{"formula": "Li4PaO5", "sg": "I4/m", "xc": "r²SCAN", "mean atomic volume [Å3/atom]": 10.2}
{"formula": "RuIrS4", "sg": "P21/c", "xc": "HSE06", "magnitude of the largest S magnetic moment within atomic spheres [μ_B]": 0.21}
{"formula": "Li2Sr3Mg2Bi4", "sg": "P-3m1", "xc": "r2SCAN+rVV10", "d_NN(Li–Bi) [Å]": 2.79, "d_NN(Mg–Bi) [Å]": 2.95, "d_NN(Sr–Bi) [Å]": 3.42, "d_NN(Li–Sr) [Å]": 3.51}
{"formula": "ScSeCl", "sg": "Pmmn", "xc": "rev-vdW-DF2", "remark": "doubtful", "m_e* [m₀]": 1.68}
{"formula": "Na3Ca2TaSe6", "sg": "C2/m", "xc": "HSE06", "theoretical direct gap E_g^dir [eV]": 1.93, "theoretical electronic band gap E_g with SOC included [eV]": 1.53, "theoretical smallest direct gap including spin–orbit coupling (SOC) [eV]": 1.71}
{"formula": "TaNb2Rh", "sg": "Ama2", "xc": "r²SCAN", "ε_1 at 633 nm": -5.3, "imaginary part of the relative permittivity at 633 nm": 37}
{"formula": "CsLaP4O12(001) slab", "sg": "P21", "case": "terminated by O (out of PO) over P (out of PO) and O, from the bulk band edges", "xc": "r²SCAN", "conduction band minimum below the vacuum level [eV]": 2.46}
{"formula": "Y2ScTe4", "sg": "C2/m", "xc": "r²SCAN", "shear modulus [GPa]": 24, "elastic modulus [GPa]": 61}
{"formula": "ordered InTe0.5S0.5", "sg": "R3m", "xc": "optB86b-vdW", "mean atomic volume [Å3/atom]": 30.9}
{"formula": "TiCuAl", "sg": "P-62m", "xc": "r²SCAN", "Ti 3d contribution to N(E_F) in states per eV per Ti atom": 1.50, "Cu 3d contribution to N(E_F) in states per eV per Cu atom": 0.18, "Al 3p contribution to N(E_F) in states per eV per Al atom": 0.18}
{"formula": "Y3NbRu4", "sg": "P4/mmm", "xc": "TM", "mean atomic volume [Å3/atom]": 18.3}
{"formula": "GeSe", "sg": "R-3m", "xc": "rVV10", "mean atomic volume [Å3/atom]": 25.3, "observed": "GeSe (Pnma): volume 22.57 Å³/atom (diffraction)"}
{"formula": "BaGa4O7", "sg": "Pmn21", "case": "Mg on Ga's site, site 4b at 0.25 0.19 0.48", "xc": "r2SCAN with HSE06 band edges", "(0/1-) CTL above the VBM [eV]": 1.13, "(0/1-) CTL below the CBM [eV]": 3.45}
{"formula": "MgSnSe2", "sg": "R-3m", "xc": "r²SCAN", "bulk modulus B [GPa]": 59}
{"formula": "Pm-3n Nb3Pt(110)/I-42d CuAlS2(110) stack", "xc": "r2SCAN+rVV10", "remark": "this method failed a lab check: work of separation", "work of separation [J m⁻²]": 2.26}
{"formula": "TiGeO4", "sg": "Cmmm", "case": "O vacancy defect (VO), Wyckoff site 4h, x = 0.2, y = 0, z = 0.5, growth conditions giving the lowest defect formation energy", "xc": "r2SCAN with HSE06 band edges", "remark": "further charges may be stable", "energy of formation for net charge +2 with the electron chemical potential at the VBM [eV]": -3.17, "energy of formation for net charge +1 with the electron chemical potential at the VBM [eV]": -0.47, "energy of formation for net charge 0 with the electron chemical potential at the VBM [eV]": 2.32}
{"formula": "Sr2TiRuO6", "sg": "I4/m", "case": "at 20 GPa", "xc": "SevenNet-l3i5 (machine-learned potential)", "min. optical phonon freq. at Γ (imag. as negative) [cm-1]": 82.08}
{"formula": "MgAl2Se4", "sg": "R-3m", "xc": "r2SCAN+rVV10", "mean linear expansion coefficient α at 100 K [ppm/°C]": 4.9, "mean linear expansion coefficient α at 200 K [ppm/°C]": 7.8, "mean linear expansion coefficient α at 300 K [ppm/°C]": 8.7, "mean linear expansion coefficient α at 400 K [ppm/°C]": 9.1, "mean linear expansion coefficient α at 500 K [ppm/°C]": 9.3, "mean linear expansion coefficient α at 700 K [ppm/°C]": 9.5}
{"formula": "MgZnTeSe", "sg": "P3m1", "case": "interstitial H atom (H_i)", "xc": "r2SCAN, against HSE06's band edges", "donor ionisation energy (E_C − E_D) [eV]": 1.45, "acceptor level position above E_v [eV]": 0.80, "deepest defect level measured from the nearest band edge [eV]": 0.80, "formation energy of H_i⁺ at the VBM [eV]": 1.24}
{"formula": "RhCo3Pt2", "sg": "P2/m", "xc": "PBEsol", "min. optical phonon freq. at Γ (imag. as negative) [cm-1]": 69.26}
{"formula": "Y2NiCu4Ga3", "sg": "P-4m2", "xc": "r²SCAN", "plasma frequency ω_p [eV]": 5.13, "Fermi velocity v_F (rms) [×10⁵ m/s]": 5.13, "ρλ [×10⁻¹⁶ Ω m²]": 10.4, "minimum unscreened plasma frequency [eV]": 3.86, "ω_p,max [eV]": 5.66, "ρ × λ (best axis) [×10⁻¹⁶ Ω m²]": 8.41}
{"formula": "CoSn", "sg": "C2/m", "xc": "OFR2", "DOS near E_F (about ±0.2 eV) [states/eV per atom]": 0.748}
{"formula": "FePt5", "sg": "P-62m", "xc": "PBEsol", "DOS near E_F (about ±0.4 eV) [states/eV per atom]": 1.099, "DOS spin polarization near E_F [%]": -5.73, "largest atomic spin magnetic moment [μ_B]": 3.267}
{"formula": "RhCu", "sg": "R-3m", "xc": "r²SCAN", "mean Rh spin moment together with the spin it induces in its surroundings [μ_B]": 0.38}
{"formula": "Bi2Mo3O12", "sg": "P21/c", "case": "C-on-O substitution (CO), on the 4e position, fractional coordinates 0.38, 0.21, 0.43", "xc": "r2SCAN with HSE06 band edges", "(4+/3+) CTL above the VBM [eV]": 2.45, "(4+/3+) CTL below the CBM [eV]": 1.23, "(0/2-) CTL above the VBM [eV]": 2.55, "(0/2-) CTL below the CBM [eV]": 1.14}
{"formula": "Sc4SiPSe2", "sg": "P2/m", "xc": "r²SCAN", "d_NN(Sc–P) [Å]": 2.64, "d_NN(Sc–Si) [Å]": 2.65, "d_NN(Sc–Se) [Å]": 2.78}
{"formula": "Mg2RuH4", "sg": "Cmcm", "xc": "HSE06", "clamped-ion dielectric permittivity ε(∞)": 5.72, "optical index n": 2.39, "linear birefringence": 0.362, "reflectance in the transparent region below the gap": 0.168, "optical polarizability [Å³ per formula unit]": 10.2}
{"formula": "LiPbP3O9", "sg": "P-1", "xc": "r²SCAN", "heat of formation [eV/atom]": -2.28}
{"formula": "Cmc21 Si2N2O(100)/Pnma TaVO5(100) stack", "xc": "r2SCAN+rVV10", "shortest interatomic distance across the interface [Å]": 1.61}
{"formula": "Cs2RbCaF5", "sg": "Immm", "xc": "r²SCAN", "m_e* [m₀]": 0.53}
{"formula": "La4NiAu", "sg": "P21/m", "xc": "r²SCAN", "elastic tensor component C46 [GPa]": -3.5}
{"formula": "C9H5N", "sg": "P-1", "case": "at 1.5 GPa", "xc": "rVV10", "mean atomic volume [Å3/atom]": 9.8, "observed": "C9H5N (P-1) at ambient pressure: volume 11.57 Å³/atom (173 K, diffraction)"}